Simulation summary

- amorphous Si35B34Al31 oxynitride with 33% N: r2SCAN with HSE06's shift (remark: a learned potential made the glass) computed Tauc-plot optical bandgap 5.372 eV, refractive index at a wavelength of 633 nm 1.715
- BeRbK3As2 (R3m, rhombohedral): r2SCAN+D3(BJ)-ATM formation energy from the elements -0.55 eV atom⁻¹
- TaLaBa2O6 (C2/m, monoclinic), +1% strain along the [100] axis, no transverse cell relaxation: r2SCAN E_strain 0.876 meV atom⁻¹, axial stress under uniaxial loading (tensile positive) 2.097 GPa
- rhenium tetraboride (P6_3/mmc, hexagonal): MS2 volume per atom 7.9 Å³/atom
- Ru4BiY3O14 (R-3m, rhombohedral): PBEsol+U static relative permittivity 26.1
- Im-3m Ta(110) on Cm ScAl3N4(010) [wurtzite (11-20)]: r2SCAN+rVV10 (remark: this method failed a lab check: work of separation) work per unit area to separate the interface into two free surfaces 2.69 J/m^2
- Mg2Cd2STe3 (P3m1, trigonal): r2SCAN volume per atom 31.7 Å³/atom
- Ru4Rh2Pt3 (C2/m): r2SCAN ε2^inter(0.5 eV) 202, ε2^inter(0.75 eV) 162, ε2^inter(1 eV) 116, ε2^inter(1.25 eV) 82, ε2^inter(1.5 eV) 62, ε2^inter(2 eV) 39
- Ir4Sr3Ge4 (Immm, orthorhombic): r2SCAN ε′(633 nm) -0.35, imaginary relative permittivity (2nk) at 633 nm 18
- CdSiP2 (I-42d): r2SCAN lowest zone-center optical phonon frequency (negative if imaginary) 69.38 1/cm, average lattice thermal conductivity at 300 K 13.30 W m-1 K-1, κL perpendicular to c at 300 K 13.44 W m-1 K-1, isotropic average of the lattice thermal conductivity tensor at 300 K in the absence of isotopic disorder 13.72 W m-1 K-1 [measured: thermal conductivity = 13.6 W/(m K) (295 K)]
- PuCuFrSe3 (Cmcm, orthorhombic): r2SCAN+rVV10 net magnetization 0.00 μB/atom
- BaSc4Al5 (P4/mmm): HSE06 computed Eg 0.00 eV
- I4/mmm Ca4As2O(001) on I-42d SiO2(110): r2SCAN+rVV10 shortest interatomic distance across the interface 2.05 Å
- Ca2MgSbBi (Cmc2_1, orthorhombic): HSE06 computed smallest direct gap 0.940 eV
- GaCo3Fe4 (P4/mbm, tetragonal): r2SCAN density 8.41 g cm⁻³, energy above the convex hull of competing phases 43 meV atom⁻¹, cohesive energy (E_coh) 4.63 eV atom⁻¹, total DOS at the Fermi energy 0.47 per eV per atom
- SrPtH4 (Immm): LDA lowest zone-center optical phonon frequency (negative if imaginary) 105.3 1/cm
- hexagonal cadmium (0001)/perovskite yttrium scandate (100) interface: r2SCAN+rVV10 (remark: this method failed a lab check: work of separation) work per unit area to separate the interface into two free surfaces 0.71 J/m^2
- Ca2SbF (Cmce, orthorhombic), (001) surface, outermost layer Sb, subsurface Ca, from the bulk band edges: HSE06 E_vac − E_VBM 4.20 eV
- shandite-type In2Rh3S2, (01-12) surface, outermost layer RhIn2, subsurface S: r2SCAN work function Φ 4.24 eV
- Cr2BiO5 (P2_12_12_1, orthorhombic): r2SCAN (remark: the magnetic order is undecided) maximum atomic magnetic moment μ_max 2.35 μB, net magnetization 0.00 T, E(lowest non-FM order) − E(FM) -7 meV per magnetic atom
- Y2CBr2 (R-3m, rhombohedral): r2SCAN+rVV10 mean net atomic charge of Y from Bader analysis 1.89 e, mean net atomic charge of C from Bader analysis -2.31 e, mean net atomic charge of Br from Bader analysis -0.73 e
- SnPdGd (Pnma, orthorhombic): r2SCAN elastic stiffness constant C44 42.9 GPa, elastic stiffness constant C55 39.5 GPa, elastic stiffness constant C66 37.4 GPa
- NiAs-type beryllium telluride: r2SCAN modulus of elasticity in shear 14.6 GPa, Young's modulus (Y) 41.0 GPa, transverse contraction ratio 0.40, density 5.84 g cm⁻³, bulk modulus 69.2 GPa, universal elastic anisotropy index 8.1 [measured: BeTe (F-43m): bulk modulus = 66.8 GPa; BeTe (zincblende, F-43m): density = 5.09 g/cm³ (calculated density)]
- Bi2Rb3Br3Cl6 (P321, trigonal): r2SCAN+rVV10 convex hull distance ΔE_hull 51 meV atom⁻¹, cohesive energy (E_coh) 3.00 eV atom⁻¹, density 3.87 g cm⁻³, SOC-corrected formation energy -1.522 eV atom⁻¹
- Bi2Pd7Se2 (C2/m, monoclinic): r2SCAN ε2^inter(0.5 eV) 53, ε2^inter(0.75 eV) 35, ε2^inter(1 eV) 30, ε2^inter(1.25 eV) 27, ε2^inter(1.5 eV) 24, ε2^inter(2 eV) 19
- Al8CuIr2 (Immm, orthorhombic): r2SCAN volume per atom 14.9 Å³/atom
- palladium diarsenide (C2/c, monoclinic): r2SCAN elastic stiffness constant C11 95.1 GPa, elastic stiffness constant C12 58.6 GPa, elastic stiffness constant C13 78.3 GPa, elastic stiffness constant C22 252 GPa, elastic stiffness constant C23 77.0 GPa, elastic stiffness constant C33 173 GPa
- Ir3Ge (Pm-3m, cubic): r2SCAN C44 157.6 GPa, VRH Poisson's ratio 0.320, polycrystalline P-wave velocity 4.956 km/s, polycrystalline shear wave velocity 2.549 km/s, elastic-constant Debye temperature TD 350.2 K
- Ga2Ba4NaB8O18Br3 (P4_2nm, tetragonal): r2SCAN EFG Vzz (Na) -1.39 ×10²¹ V/m², asymmetry parameter η of the Na EFG tensor 0.12, abs(CQ) for Na 3.49 MHz, highest-frequency Na NQR line 1.75 MHz, EFG Vzz (Ba) -9.02 ×10²¹ V/m², asymmetry parameter η of the Ba EFG tensor 0.93
- PdBaS2 (Cmcm, orthorhombic): strained cells' levels (r2SCAN, without spin-orbit coupling) deformation potential Ξ of the conduction band 3.0 eV
- GaCoCuF6 (P-31c, trigonal): r2SCAN+U average vibrational frequency of the copper atoms 99 1/cm, average vibrational frequency of the cobalt atoms 210 1/cm, average vibrational frequency of the gallium atoms 248 1/cm, average vibrational frequency of the fluorine atoms 298 1/cm
- Ag2LiGe (Fm-3m, cubic), spin-orbit: if heavy: r2SCAN with the coupling to phonons γ (r2SCAN, with SOC correction if any) 3.44 mJ/(mol K²)